{"formula": "Bi3Sb2", "sg": "Cm, No. 8", "xc": "r2SCAN+rVV10", "bulk modulus [GPa]": 37}
{"formula": "Ta2NiAl3", "sg": "R-3m", "xc": "r2SCAN+SOC", "volume [Å³/atom]": 14.6}
{"formula": "hexagonal lithium aluminum layered double hydroxide chloride", "xc": "r2SCAN+SOC", "valence spin splitting [meV]": 0.00, "valence spin splitting coefficient α [eV Å]": 0.00, "conduction spin splitting [meV]": 0.00, "conduction spin splitting coefficient α [eV Å]": 0.00}
{"formula": "MnFe8Pt2Pd", "sg": "Amm2, No. 38", "case": "[001]–[010] shear strain: +6.75%", "xc": "r2SCAN meta-GGA", "remark": "not the ground state", "spin polarisation near the Fermi level [%]": -60.92, "largest spin moment on one atom [μB]": 3.858, "energy relative to the unstrained cell [meV/atom]": -6.593, "shear stress [GPa]": -1.583}
{"formula": "SrInN", "sg": "P4/nmm, No. 129", "xc": "DFT-LDA", "volume [Å³/atom]": 19.7}
{"formula": "Ba2Mn(OH)6", "sg": "P2_1/c, No. 14", "xc": "HSE06 hybrid DFT", "electronic permittivity": 2.94, "refractive index": 1.72, "birefringence": 0.009, "reflectance below the gap": 0.069, "electronic polarisability [Å³ per formula unit]": 15.5}
{"formula": "pretulite (scandium phosphate)", "xc": "GW (G0W0 from r2SCAN)", "computed band gap [eV]": 8.01, "experiment": "optical gap 7.0 eV (single crystal, excitonic)"}
{"formula": "LaPt9In2", "sg": "R-3m, No. 166", "xc": "r2SCAN meta-GGA", "reflectance (450 nm) [%]": 59, "reflectance (550 nm) [%]": 63, "reflectance (633 nm) [%]": 67, "reflectance (650 nm) [%]": 68}
{"formula": "ordered PdIn0.25Al0.75", "sg": "R3, No. 146", "xc": "r2SCAN meta-GGA", "colour CIELAB (L*)": 76, "colour CIELAB (a*)": 5, "colour CIELAB (b*)": -1, "colour CIELAB (C*)": 5}
{"formula": "MnFe5(PO4)6", "sg": "P1", "xc": "r2SCAN+U", "bulk modulus [GPa]": 151}
{"formula": "KNaGdTaO5", "sg": "P4/nmm, No. 129", "xc": "r2SCAN meta-GGA", "mean electron mass [m_e]": 0.92}
{"formula": "Pt2Cu3Zn", "sg": "P2_1/m, No. 11", "xc": "r2SCAN meta-GGA", "mean Bader charge (Pt) [e]": -0.65, "mean Bader charge (Cu) [e]": 0.25, "mean Bader charge (Zn) [e]": 0.56}